{"formula": "Na2Mo2O7", "sg": "P-1", "xc": "r2SCAN meta-GGA", "formation energy per atom [eV/atom]": -2.16, "expt.": "Na2Mo2O7 (Cmce): formation enthalpy -2245.1 kJ/mol (298 K)"}
{"formula": "Sr2InTaO6", "sg": "C2/m", "case": "Sr vacancy", "xc": "r²SCAN with HSE06 band edges", "remark": "further charges may be stable", "unpaired-spin count for q = +2": 0.00, "unpaired-spin count for q = -1": 1, "unpaired-spin count for q = -2": 0.00}
{"formula": "Sr₂MnPt₄Sb₃", "sg": "P-4m2", "xc": "r2SCAN meta-GGA", "DOS at the Fermi level (SOC included) [per eV per atom]": 0.43}
{"formula": "Tc₂Os₃C", "sg": "P-3m1", "xc": "r2SCAN meta-GGA", "1/α at 30.4 nm (TDDFT) [nm]": 20.3, "1/α at 58.4 nm (TDDFT) [nm]": 3.8, "reflectance at a wavelength of 30.4 nm from time-dependent density functional theory [%]": 0.88, "reflectance at a wavelength of 58.4 nm from time-dependent density functional theory [%]": 40.2}
{"formula": "ScZrRhZn", "sg": "P4mm", "xc": "r2SCAN meta-GGA", "ε2 at 3 eV excluding the intraband (Drude) term": 9.3, "ε2 at 5 eV excluding the intraband (Drude) term": 9.4}
{"formula": "Na₃Pm₂YSe₆", "sg": "C2/m", "xc": "r²SCAN+rVV10", "average electron effective mass [m_0]": 0.50}
{"formula": "BaHf4Se8", "sg": "R-3m", "xc": "r²SCAN+rVV10", "Ba 5d projected DOS at the Fermi level (states/eV per Ba atom)": 0.15, "Hf 5d projected DOS at the Fermi level (states/eV per Hf atom)": 0.76, "Se 4p projected DOS at the Fermi level (states/eV per Se atom)": 0.086}
{"formula": "RbK2CeBr6", "sg": "P21/c", "xc": "r²SCAN+U", "magnetization [T]": 0.030}
{"formula": "PbNb6O16", "sg": "Amm2", "xc": "HSE06 hybrid DFT", "remark": "doubtful", "average electron effective mass [m_0]": 0.62}
{"formula": "ZrVSbO7", "sg": "Cc", "xc": "r²SCAN+rVV10", "formation energy per atom [eV/atom]": -2.49}
{"formula": "LiMgPdSn-type MnFeCoGe", "xc": "r2SCAN meta-GGA", "ε2 at 0.5 eV excluding the intraband (Drude) term": 27, "ε2 at 0.75 eV excluding the intraband (Drude) term": 11, "ε2 at 1 eV excluding the intraband (Drude) term": 15, "ε2 at 1.25 eV excluding the intraband (Drude) term": 10, "ε2 at 1.5 eV excluding the intraband (Drude) term": 16, "ε2 at 2 eV excluding the intraband (Drude) term": 20}
{"formula": "RhV₃O₉", "sg": "C2/c", "xc": "r2SCAN meta-GGA", "average electron effective mass [m_0]": 1.30}
{"formula": "TiV3Ga2C2", "sg": "P3m1", "xc": "r2SCAN meta-GGA", "Ti 3d projected DOS at the Fermi level (states/eV per Ti atom)": 0.57, "V 3d projected DOS at the Fermi level (states/eV per V atom)": 0.83, "Ga 4s projected DOS at the Fermi level (states/eV per Ga atom)": 0.005, "Ga 4p projected DOS at the Fermi level (states/eV per Ga atom)": 0.13, "C 2p projected DOS at the Fermi level (states/eV per C atom)": 0.038}
{"formula": "Ba₂ZnTe₂F₂", "sg": "P-4m2", "case": "under +1.12% shear between [001] and [100]", "xc": "r2SCAN meta-GGA", "lowest zone-centre optic mode frequency (negative when imaginary) [cm⁻¹]": 62.87, "average high-frequency dielectric constant": 5.199, "static refractive index n(0) averaged over directions": 2.280}
{"formula": "NaYS₂ (sodium yttrium sulfide)", "sg": "R-3m", "xc": "GW (G0W0@r²SCAN)", "theoretical energy gap [eV]": 4.02, "expt.": "NaYS2 (R-3m): optical gap 4.01 eV (at room temperature, from photoluminescence excitation spectra, on an Eu-doped single crystal)"}
{"formula": "Mn₂.₃₃₃Ni₀.₆₆₇V₂O₈", "sg": "Cmce", "case": "substitutionally disordered alloy", "xc": "r²SCAN+U", "formation energy per atom [eV/atom]": -2.21}
{"formula": "YSc2In2N5", "sg": "R3m", "case": "+1.5% uniaxial strain along [0001]", "xc": "r2SCAN meta-GGA", "average transverse strain [%]": -0.280}
{"formula": "MnRh₃", "sg": "Pmmn", "xc": "r2SCAN meta-GGA", "formation energy per atom [eV/atom]": -0.20}
{"formula": "Sr₃FeO₄F", "sg": "I4/mcm", "xc": "r²SCAN+U", "electron effective mass in the ab plane [m_0]": 32, "me* along c [m_0]": 18}
{"formula": "stannite Cu₂HgGeS₄", "sg": "I-42m", "xc": "r2SCAN meta-GGA", "temperature derivative of the energy gap at 300 K [meV/K]": -0.13, "zero-point motion correction to the bandgap [meV]": -56, "Eg(300 K) − Eg(static lattice) [meV]": -73, "Eg(300 K) − Eg(0 K) [meV]": -17, "mean optical dielectric constant": 10.50}
{"formula": "Ga₂AlSb₃", "sg": "Pmm2", "xc": "PET-OMAD-S (machine-learned potential)", "volume per atom [Å3/atom]": 28.7}
{"formula": "K₃Ce₂NpN₆", "sg": "C2/m", "xc": "HSE06 hybrid DFT", "theoretical Eg (direct) [eV]": 2.41, "bandgap calculated with spin–orbit coupling (SOC) [eV]": 2.21, "theoretical spin-orbit-corrected direct band-gap energy [eV]": 2.23}
{"formula": "Y3AlO", "sg": "Pm-3m", "case": "Lu substituting for Y, 1 in 24", "xc": "DFT (PBEsol)", "density of states N(E) averaged over approximately EF ± 0.4 eV [states/eV per atom]": 0.541}
{"formula": "CaN", "sg": "C2/m", "case": "at 300 K", "xc": "r2SCAN meta-GGA", "median group velocity of heat-carrying phonons along the direction of lowest thermal conductivity [km/s]": 2.2, "median lifetime of the phonons responsible for heat conduction along the hardest heat-flow direction [ps]": 7.3}
{"formula": "Rb₂CaNiF₆", "sg": "Fm-3m", "xc": "HSE06 hybrid DFT", "theoretical largest energy gap near the Fermi level [eV]": 6.561, "theoretical highest occupied to lowest unoccupied eigenvalue gap [eV]": 6.561, "largest atomic spin magnetic moment [Bohr magnetons]": 1.804}
{"formula": "η-Ti3N2", "sg": "R-3m", "xc": "r2SCAN meta-GGA", "electronic DOS at the Fermi energy [per eV per atom]": 0.35}
{"formula": "Ba₃Bi₂O₆", "sg": "P-1", "case": "free holes", "xc": "r²SCAN + spin-orbit coupling", "remark": "The holes are so heavy that they may hop rather than move in bands, which the calculation assumes", "thermopower at 600 K for a doping level of 1e+18 cm⁻³ [uV/K]": 716, "thermopower at 600 K for a doping level of 1e+19 cm⁻³ [uV/K]": 518, "thermopower at 600 K for a doping level of 1e+20 cm⁻³ [uV/K]": 319, "thermopower at 600 K for a doping level of 1e+21 cm⁻³ [uV/K]": 123}
{"formula": "kamchatkite (KCu₃O(SO₄)₂Cl)", "sg": "Pnma", "xc": "r²SCAN+U", "3p-projected electron count per Cl site in the occupied bands": 5.6, "chlorine 3p band centre (filled states only, valence band top at zero) [eV]": -1.91, "2p-projected electron count per O site in the occupied bands": 5.0, "oxygen 2p band centre (filled states only, valence band top at zero) [eV]": -3.35}
{"formula": "TiGeO₄", "sg": "Cmmm", "case": "at 5 GPa", "xc": "SCAN+rVV10", "volume per atom [Å3/atom]": 9.7}
{"formula": "Sr₃LaBi₃", "sg": "P2₁3", "xc": "r²SCAN+rVV10", "minimum La–Bi interatomic distance [Å]": 3.28, "minimum Sr–Bi interatomic distance [Å]": 3.35}
{"formula": "Y₃Pt₂", "sg": "P-3m1", "xc": "r2SCAN meta-GGA", "mean Y Bader volume [Å³]": 16.8, "mean Pt Bader volume [Å³]": 36.4}
{"formula": "HfSnZnN", "sg": "Cmcm", "xc": "DFT-LDA", "density of states N(E) averaged over approximately EF ± 0.2 eV [states/eV per atom]": 0.294}